{"compound": "AlBr3", "space_group": "C2/m", "system": "sheet, 2 layers", "method": "PBE+D3(BJ)", "cleavage energy [J/m2]": 0.2}
{"compound": "cubic PbSn3Te4", "space_group": "Pm-3m", "method": "PBE", "lattice constant a [Å]": 6.457}
{"compound": "monoclinic AgF3", "space_group": "C2/c", "method": "HSE06", "theoretical least direct gap [eV]": 1.34}
{"compound": "rhombohedral GaBiO3", "space_group": "R3c", "method": "HSE06", "theoretical least direct gap [eV]": 4.46}
{"compound": "LiNCO", "space_group": "R3m", "method": "r2SCAN", "remark": "doubtful", "hole mass (harmonic mean over directions) [m_e]": 1.998}
{"compound": "D022 Al3Nb", "system": "at 15 GPa", "method": "LDA", "remark": "doubtful", "density of states within about 0.2 eV of the Fermi level [states/eV per atom]": 0.116}
{"compound": "tetragonal Al2RhTi", "space_group": "P4/mmm", "method": "r2SCAN", "bulk modulus [GPa]": 158}
{"compound": "orthorhombic Bi2LaSr3", "space_group": "Immm", "method": "PBEsol", "formation energy [eV/atom]": -0.7}
{"compound": "orthorhombic LaPb4CsF12", "space_group": "Cmmm", "method": "r2SCAN", "density [g/cm³]": 6.76, "energy above competing phases [meV/atom]": 36, "cohesive energy [eV/atom]": 4.47}
{"compound": "AsPS3", "space_group": "C2", "method": "r2SCAN+D4", "lowest optical vibration at Γ [cm⁻¹]": 52, "highest vibration at Γ, with the longitudinal shift [cm⁻¹]": 493}
{"compound": "cubic K4HI3", "space_group": "Pm-3m", "method": "PBEsol", "shear modulus (Hill average) [GPa]": 6.49, "Young's modulus (Hill average) [GPa]": 16.54, "highest zone-centre vibration of the computed cell [cm⁻¹]": 212.6, "Poisson's ratio (Hill average)": 0.275, "longitudinal speed of sound in a polycrystal [km/s]": 2.754, "transverse speed of sound in a polycrystal [km/s]": 1.533}
{"compound": "ZnVSiO4", "space_group": "Imma", "method": "r2SCAN+U", "density [g/cm³]": 5.02}
{"compound": "HfO2: polar orthorhombic HfO2 with 1 N, 1 Zr and 1 H added, and 1 Hf and 1 O removed, structure c3066c", "method": "PBEsol", "energy from the start [eV]": 0.03}
{"compound": "cubic ZnSe", "system": "+1.5% biaxial strain in the (001) plane", "method": "PBEsol", "lowest optical phonon at the zone centre (negative if imaginary) [cm⁻¹]": 203.8, "mean lattice thermal conductivity at 300 K [W/(m K)]": 17.93, "lattice thermal conductivity across the c axis at 300 K [W/(m K)]": 18.34, "lattice thermal conductivity along the c axis at 300 K [W/(m K)]": 17.12, "mean lattice thermal conductivity at 300 K with a single isotope of each element [W/(m K)]": 18.88, "experimental value": "unstrained ZnSe (F-43m): thermal conductivity = 18 W/(m K) (300 K, CVD material), thermal conductivity = 17.68 W/(m K) (295 K, photopyroelectric diffusivity and effusivity), thermal conductivity = 19 W/(m K) (300 K)"}
{"compound": "β-RuP4", "space_group": "P-1", "method": "r2SCAN+rVV10", "Debye mean of the sound speeds [km/s]": 5.40, "highest sound speed in any direction [km/s]": 8.99, "lowest sound speed in any direction [km/s]": 4.18, "acoustic impedance of a polycrystal [MRayl]": 39.1, "least lattice thermal conductivity at 300 K by Cahill's model [W/(m K)]": 1.25}
{"compound": "cubic Al7MoDy4", "space_group": "F-43m", "method": "r2SCAN", "volume [Å³/atom]": 20}